First-principles data

Calculations on LiMgAlAs₂ in P-4m2 with r²SCAN yield a density of 3.33 g/cm3, an energy above the convex hull of competing phases of 127 meV/atom and an E_coh of 3.18 eV per atom.
Calculations on MnTaO₄ in P2₁/c with r²SCAN+U yield an average volume per atom of 11 A^3/atom.
With r²SCAN, we obtain for Zr5GeSb3 in P63/mcm an electronic DOS at the Fermi energy normalised by its fuller-side mean of 0.68 and a mean DOS on the fuller side of the Fermi level of 0.72 per eV per atom.
With PET-MAD-S 1.6 (machine-learned potential), we obtain for Zr2N2S in P-3m1 (+2% biaxial strain in the (0001) plane) an average volume per atom of 15 A^3/atom. Measurements on unstrained Zr2N2S (P-3m1) find a volume of 14.43 Å³/atom (diffraction).
Calculations on NaCaP in Amm2 with r²SCAN yield a density of 2.21 g/cm3, an energy above the convex hull of competing phases of 38 meV/atom and an E_coh of 3.14 eV per atom.
Calculations on elpasolite Cs₂LiYBr₆ with HSE yield a theoretical band gap Eg of 5.3 eV. In experiments on it, the band gap is 5.7 eV.
With r²SCAN, we obtain for ordered Sr₀.₅Ca₀.₅PdH₂ in Pmma an average volume per atom of 13 A^3/atom.
With AM05+SOC, we obtain for Pt in Fm-3m a DOS near EF (about ±0.2 eV) of 1.576 states/eV per atom and a Fermi-surface average of vF of 4.101 10⁵ m/s.
Calculations on rhombohedral BaTiO₃ with an independent-particle absorption spectrum (r²SCAN, shifted to HSE06's gap) yield a Δn at 589 nm of 0.085, an index of refraction at 589 nm of 2.28 and a theoretical offset of the absorption edge above Eg of 0.37 eV. Experiment gives BaTiO3 (P4mm) a refractive index of 2.39 (single crystal, wavelength not explicitly stated). Experiment gives BaTiO3 (tetragonal, P4mm) a size of the birefringence of 0.055 (single crystal, at 589 nm, 298 K, optically negative, nc < na).
With r²SCAN, we obtain for RbSe₂ in I4/mmm a DOS near EF (about ±0.2 eV) of 0.993 states/eV per atom, a Fermi-surface average of vF of 2.905 10⁵ m/s, a direction-averaged Drude plasma frequency of 2.875 eV, a Drude ħω_p (ab-plane component) of 1.996 eV, an intraband plasma frequency ωp (E ∥ c) of 4.103 eV and an orientationally averaged ρλ figure of merit of 19.98 10⁻¹⁶ Ω m².
With r²SCAN+rVV10, we obtain for Li₂Ca₃Sb₄ in P2₁/c a density of 4.30 g/cm3 and an E_coh of 3.26 eV per atom.
Calculations on CsFeO₂ in Ima2 with r²SCAN+U yield a density of 4.93 g/cm3.
With r²SCAN+rVV10, from the Fermi surface, we obtain for Co2TaTe2 in Pnma a mean free-carrier plasma frequency ωpl of 3.23 eV.
Calculations on ordered Sc₀.₂₅Ga₀.₂₅Al₀.₅N in P-42m (biaxially strained by +1.2% in the (001) plane) with GGA-PBEsol yield a C33 of 220.1 GPa, a C44 of 112.3 GPa, an E_strain of 1.860 meV/atom, an average in-plane stress (σxx + σyy)/2 (tensile > 0) of 2.200 GPa, a Poisson's ratio (Voigt–Reuss–Hill average) of 0.309 and a longitudinal sound velocity vl (polycrystalline) of 8.325 km/s.
Calculations on PdGa2Al3 in I4cm with r²SCAN yield a magnetic moment of 0.0 μB per atom.
Calculations on KB₃F₉(BF₄) in R3 with HSE yield a theoretical lowest direct bandgap of 9.53 eV.
With GGA-PBE, we obtain for ordered Mg₀.₅Zn₀.₅O in R3m (biaxially strained by -1.6% in the (0001) plane) a total (electronic + ionic) dielectric constant of 8.
Calculations on OsSe₂ in P4₂/mnm with GGA-PBEsol yield a min. optical phonon freq. at Γ (imag. as negative) of -40.64 cm-1.
With r²SCAN+rVV10, we obtain for LiSr2MnH6 in P-3m1 a theoretical band gap Eg of 1.5 eV.
With r²SCAN, we obtain for 4H-Ag in P6₃/mmc (pressurized to 7.5 GPa) a theoretical band gap Eg of 0.0 eV. When Ag (phase not stated) at ambient pressure is measured, the band gap is 0 eV (a metal, no gap).
With GGA-PBEsol, we obtain for matlockite-type BaIF a PBEsol thermal expansion mode cancellation ratio −α_neg/α_pos at 300 K of 0.0 %.
With GGA-PBE, we obtain for Ba3La3Rh11 in P3m1 an average volume per atom of 21 A^3/atom.
Calculations on Sr₂CoO₂Cl₂ in I4/mmm with r²SCAN+rVV10 yield an E_f of -2.5 eV per atom.
With a learned potential, which relaxed it where DFT didn't, we obtain for BeTeCl₂ in I-4m2 a volume from machine-learning force field relaxation without DFT refinement of 22.57 A^3/atom, a formation energy of the structure optimised solely with a machine-learnt potential of -1.229 eV per atom and an energy above hull after MLIP-only relaxation of 61 meV/atom.
Calculations on EuAu₂Ga₂ in I4/mmm with r²SCAN yield a theoretical band gap Eg of 0.0 eV.
Calculations on Zn3O2(OH)2 in P-3m1 with r²SCAN yield a density of 4.73 g/cm3, an energy above the convex hull of competing phases of 215 meV/atom and an E_coh of 3.50 eV per atom.
With r²SCAN+rVV10, we obtain for TiNiGeSb in P4/nmm (remark: the magnetic order is undecided) a magnetic moment of 0.0 μB per atom.
With r²SCAN, we obtain for Mn₄Ni₅Be in P4/mmm a density of 7.74 g/cm3, an energy above the convex hull of competing phases of 17 meV/atom, an E_coh of 4.31 eV per atom and a density of states at the Fermi level of 0.14 per eV per atom.
Calculations on PbMnCl₆ in R-3m with r²SCAN+rVV10 yield an E_f of -1.2 eV per atom.
With PET-MAD-S 1.6 (machine-learned potential), we obtain for Ba2MgWS6 in Fm-3m an isotropic shear modulus μ (Hill approximation) of 33.67 GPa, a VRH-averaged elastic modulus E of 86.42 GPa, a C11 of 116.9 GPa, a C12 of 41.30 GPa, a C44 of 31.17 GPa and a Poisson's ratio (Voigt–Reuss–Hill average) of 0.283.
Calculations on NiCuZn in P4mm with phonons alone in PBEsol, at 300 K yield an electronic mean free path ℓ at T = 300 K of 24.4 nm.
With r²SCAN, we obtain for Ni₃Be₈B in R3m a magnetic moment of 0.0 μB per atom.